First-principles data

With HSE06, we obtain for B₂Bi₂O₇Zn in Pba2, orthorhombic a theoretical smallest direct band-gap energy Eg,dir of 3.96 eV.

Calculations on BeF₃Na in C2/c, monoclinic with HSE06 yield a theoretical smallest direct band-gap energy Eg,dir of 9.55 eV and a theoretical SOC-corrected band gap of 9.54 eV.

Calculations on C₇H₁₁N₃O in P2₁/m, monoclinic with HSE06 yield a theoretical smallest direct band-gap energy Eg,dir of 5.49 eV and a theoretical SOC-corrected band gap of 5.43 eV.

Calculations on rhombohedral GeSe in R3m, rhombohedral with HSE06 yield a theoretical smallest direct band-gap energy Eg,dir of 0.69 eV and a theoretical SOC-corrected band gap of 0.60 eV. Experiment gives GeSe (Pnma) a smallest direct gap of 1.15 eV (single crystal, room-temperature absorption). Experiment gives GeSe (orthorhombic, Pnma) a band gap of 1.16 eV.

With HSE06, we obtain for CrS₂Tl in P2₁/m, monoclinic a theoretical smallest direct band-gap energy Eg,dir of 1.22 eV and a theoretical SOC-corrected band gap of 1.06 eV.

With HSE06, we obtain for As₂BaSn in I4̄2d, tetragonal a theoretical smallest direct band-gap energy Eg,dir of 0.91 eV, a theoretical SOC-corrected band gap of 0.87 eV and a theoretical min. direct gap (incl. SOC) of 0.90 eV.

With HSE06, we obtain for K4V2S7 in C2/m a theoretical smallest direct band-gap energy Eg,dir of 1.84 eV and a theoretical SOC-corrected band gap of 1.82 eV.

With HSE06, we obtain for 6R-I₂Pb a theoretical smallest direct band-gap energy Eg,dir of 2.95 eV, a theoretical SOC-corrected band gap of 2.07 eV and a theoretical min. direct gap (incl. SOC) of 2.07 eV. Measurements on I2Pb (P-3m1) find a band gap of 2.5 eV and a band gap of 2.4 eV (approximate).

With HSE06, we obtain for C₄H₉N₇ in P2₁/m, monoclinic a theoretical smallest direct band-gap energy Eg,dir of 6.58 eV and a theoretical SOC-corrected band gap of 6.46 eV.

Calculations on BaGeLi₂Se₄ in I4̄2m, tetragonal with HSE06 yield a theoretical smallest direct band-gap energy Eg,dir of 2.27 eV. As measured, it has a band gap of 2.4 eV (powder).

Calculations on sulvanite-type Cu₃Te₄V with HSE06 yield a theoretical smallest direct band-gap energy Eg,dir of 1.34 eV and a theoretical SOC-corrected band gap of 0.99 eV.

Calculations on AgCuGeTe₄Zn in I4̄, tetragonal with HSE06+D3 yield a theoretical smallest direct band-gap energy Eg,dir of 0.53 eV, a density ρ of 6.18 g/cm3 and an E_hull (compound itself excluded from the hull) of 30 meV/atom.